MACE-MPA-0+D3(BJ) (machine-learned potential) gives Bi3GaO6 (R3) a bulk modulus K of 91 GPa. r²SCAN predicts that cubic FeSeS (P2$_1$3) has a bulk modulus K of 138 GPa. PET-OMat-S (machine-learned potential) predicts that tetragonal LiHf$_2$ (I4/mmm) has a bulk modulus K of 42 GPa. r²SCAN gives trigonal AlBeScC$_2$ (P3m1) a bulk modulus K of 184 GPa. GGA-PBEsol gives tetragonal Rb$_2$BrF (P4/mmm) a bulk modulus K of 17 GPa. r²SCAN gives CaAl2O4 (I-4) a bulk modulus K of 80 GPa. GGA-PBEsol predicts that B2NP (P-4m2) has a bulk modulus K of 232 GPa. MACE-MPA-0 (machine-learned potential) gives tetragonal TaZrCN (P4/mmm) a bulk modulus K of 304 GPa. GGA-PBEsol gives tetragonal TaTiB$_2$ (P4/mmm) (at the lattice parameters of TiTaC$_2$) a bulk modulus K of 331 GPa. GGA-PBEsol gives cubic zinc telluride (F$\bar{4}$3m) (at 3 GPa) a bulk modulus K of 65 GPa. In experiments on ZnTe (F-43m) at ambient pressure, the bulk modulus is 51 GPa. r²SCAN+rVV10 predicts that NaB3O5 (P21) (no spin) has a bulk modulus K of 81 GPa. r²SCAN predicts that GdNiAl2 (Cmcm) has a bulk modulus K of 92 GPa.